Task: estimate the DFT-r2SCAN result for Fe2Ge in P-62m, hexagonal.
Answer: lightness (L*) 82, CIE 1976 a* coordinate 0.00, CIE b* 7 and chroma C* 7

Task: estimate the DFT-r2SCAN result for SrAgGa in Pnma, orthorhombic.
Answer: mean atomic volume 24.4 Å3/atom

Task: estimate the rVV10 result for NBrCl in P-1, triclinic (+2.4% biaxial strain parallel to (100), zero out-of-plane strain).
Answer: calculated energy band gap 1.43 eV

Task: estimate the DFT-r2SCAN result for RaCm2F8 in C2/m, monoclinic.
Answer: E_hull 8 meV per atom, atomisation energy per atom 5.69 eV/atom, theoretical density 8.40 g cm⁻³, net magnetic moment 0.00 μB per formula unit and formation energy with SOC -4.207 eV/atom

Q: What does r2SCAN+rVV10 give for AgTeSe4 in P2/c, monoclinic?
A: The mean atomic volume is 27.0 Å3/atom.

Task: estimate the r2SCAN with HSE06 band edges result for Nb_Ti in NaCuTiS3 in Pnma, orthorhombic.
Answer: trap level Et − Ev (+/0) 0.54 eV and trap depth Ec − Et (+/0) 0.42 eV

Q: What does r2SCAN + SOC give for holes in ZnHfN2 in I-42d, tetragonal?
A: The thermopower S with 1e+18 carriers/cm³ at 900 K is 843 μV K⁻¹, the thermopower S with 1e+19 carriers/cm³ at 900 K is 645 μV K⁻¹, the thermopower S with 1e+20 carriers/cm³ at 900 K is 446 μV K⁻¹ and the thermopower S with 1e+21 carriers/cm³ at 900 K is 250 μV K⁻¹.

Q: What does HISS give for Rb2NiCl5 in I4mm?
A: The mean atomic volume is 30.2 Å3/atom.

Q: What does r2SCAN+rVV10 give for LiMoO3 in R3c, rhombohedral?
A: The shear modulus of elasticity is 102 GPa and the Young's modulus is 249 GPa.

Task: estimate the r2SCAN+U+rVV10 result for RbCuRhCl6 in C2, monoclinic.
Answer: E_hull 53 meV per atom and theoretical density 3.21 g cm⁻³

Task: estimate the r2SCAN + SOC result for holes in In2Te3 in Imm2, orthorhombic (remark: The undoped crystal's own electrons and holes change the coefficient by 10 μV/K or more up to 10¹⁸ per cm³ at 600 K and up to 10¹⁹ at 900 K, and the second set's often at heavier doping and lower temperature too. Those values, of which some even have their sign reversed, hang on the gap, and on giving electrons and holes the same relaxation time. r2SCAN usually makes a gap too narrow. HSE06 gives these bands a gap of 0.86 eV).
Answer: thermopower S with 1e+18 carriers/cm³ at 300 K 516 μV K⁻¹, thermopower S with 1e+19 carriers/cm³ at 300 K 322 μV K⁻¹, thermopower S with 1e+20 carriers/cm³ at 300 K 142 μV K⁻¹ and thermopower S with 1e+21 carriers/cm³ at 300 K 23 μV K⁻¹

Q: What does DFT-r2SCAN give for BaCe(PO4)2 in C2/c, monoclinic?
A: The average Bader volume per Ba atom is 24.0 Å^3, the average Bader volume per Ce atom is 14.9 Å^3, the average Bader volume per P atom is 2.7 Å^3 and the average Bader volume per O atom is 14.2 Å^3.

Q: What does r2SCAN+rVV10 give for C5H13Cl3N2Zn in P21, monoclinic?
A: The m*_DOS (electrons) is 1.2 m_e, the effective DOS Nc (T = 300 K) is 3.2e+19 cm^-3, the energy distance from the lowest conduction band to the next is 0.67 eV, the hole effective mass is 7.9 m_e, the density-of-states mass md* for holes is 7.3 m_e and the effective density of states for holes at T = 300 K is 5e+20 cm^-3.

Task: estimate the DFT-r2SCAN result for Ti5Ru6Al in Immm.
Answer: ε2^inter(0.5 eV) 29, ε2^inter(0.75 eV) 16, ε2^inter(1 eV) 6.8, ε2^inter(1.25 eV) 8.4, ε2^inter(1.5 eV) 24 and ε2^inter(2 eV) 32

Q: What does r2SCAN+rVV10 give for SrRuP in P4/nmm, tetragonal?
A: The Ru–P nearest-neighbor distance is 2.33 Å and the Sr–P nearest-neighbor distance is 3.20 Å.

Q: What does r2SCAN+rVV10 with HSE06 band edges give for the MgTa2O6(100) [P42/mnm]/BaSnO3(100) [Pm-3m] interface?
A: The valence band lineup (MgTa2O6 measured from BaSnO3) is -0.430 eV and the conduction band lineup (MgTa2O6 measured from BaSnO3) is 1.43 eV.

Task: estimate the r2SCAN+rVV10 result for YPd3(110) [Pm-3m]/Po(110) [Pm-3m].
Answer: W_sep 2.27 J m⁻², shortest interfacial contact distance 2.71 Å and V_CPD -0.15 eV

Q: What does r2SCAN+U give for NiSO4 in Cmcm, orthorhombic?
A: The effective mass of holes in the a direction is 1.2 m_e, the c-axis hole mass mh,c is 2.2 m_e and the hole effective mass along b is 2.5 m_e.

Q: What does DFT-r2SCAN give for Au3Sn2Si3P6 in I-43m, cubic?
A: The magnetization M is 0.00 μB/atom.

Q: What does r2SCAN with HSE06 band edges give for V_Sb in LaZnSbO in P4/nmm, tetragonal (optimal growth conditions for forming the defect)?
A: The formation energy with the Fermi level at midgap is 1.24 eV.

Task: estimate the r2SCAN+rVV10 result for Rb3NbS4 in Pnma, orthorhombic.
Answer: K/μ 2.26, P-wave velocity VP 3.17 km/s, shear sound velocity 1.67 km/s, vm 1.87 km/s, Debye characteristic temperature 176 K and theoretical minimum κL 0.36 W/(m·K)

Task: estimate the PET-MAD-S 1.6 (machine-learned potential) result for In7AlAs8 in Pmmm.
Answer: formation energy -0.15 eV/atom

Q: What does DFT-r2SCAN give for Mn4FeCo3 in Immm, orthorhombic?
A: The manganese 3d occupation number per atom is 5.7, the centroid of the occupied Mn 3d PDOS (EF = 0) is -2.79 eV, the iron 3d occupation number per atom is 6.6, the centroid of the occupied Fe 3d PDOS (EF = 0) is -3.10 eV, the cobalt 3d occupation number per atom is 7.8 and the centroid of the occupied Co 3d PDOS (EF = 0) is -2.18 eV.

Q: What does PET-OMat-S (machine-learned potential) give for 4H-ZnS in P63mc, hexagonal (uniaxial strain ε = +1.2% along [11-20])?
A: The mean atomic volume is 20.3 Å3/atom.
Measurements on unstrained ZnS (4-layer polytype, P63mc) find a volume of 19.81 Å³/atom (diffraction).

Task: estimate the DFT-HSE06 result for CoAsO4 in I41md, tetragonal.
Answer: calculated smallest direct band-gap energy Eg,dir 3.46 eV and calculated SOC-corrected band gap 3.26 eV

Task: estimate the r2SCAN+U result for KNiAsO4 in R-3 (at 600 K).
Answer: median group velocity vg of the heat carriers in the direction of maximum thermal conductivity 2.4 km/s and median heat-carrier lifetime in the most thermally conductive direction 7.2 ps

Q: What does DFT-HSE06 give for orthorhombic ZnSiN2 in Pna21?
A: The HSE06 Young's modulus is 320 GPa, the shear modulus (HSE06) is 128 GPa and the bulk modulus (K) is 214 GPa.

Q: What does r2SCAN+U give for La2CoCrO6 in P21/c, monoclinic?
A: The magnetization M is 0.30 μB/atom.

Task: estimate the DFT-r2SCAN result for VRuP in P-62m, hexagonal.
Answer: g(EF) 0.58 per eV per atom

Task: estimate the DFT-r2SCAN result for the (001) surface of AgCuAl2Se4 in I-42m (ending in Ag (out of AgCu) over 2 Se, from the bulk band edges).
Answer: surface electron affinity 3.47 eV

Q: What does DFT-r2SCAN give for Ba3Hf2ZrO9 in P-3m1, trigonal?
A: The ν of the strongest IR band is 192 cm⁻¹, the integrated molar absorption coefficient of the strongest IR band is 6501 km/mol, the sum of IR intensities is 18567 km/mol and the highest polar LO phonon frequency is 791 cm⁻¹.

Q: What does rSCAN give for InBiSe2 in R3m, rhombohedral (ε = +1.5% along [1-100], all other strain components zero)?
A: The conduction-band effective mass is 0.25 m_e.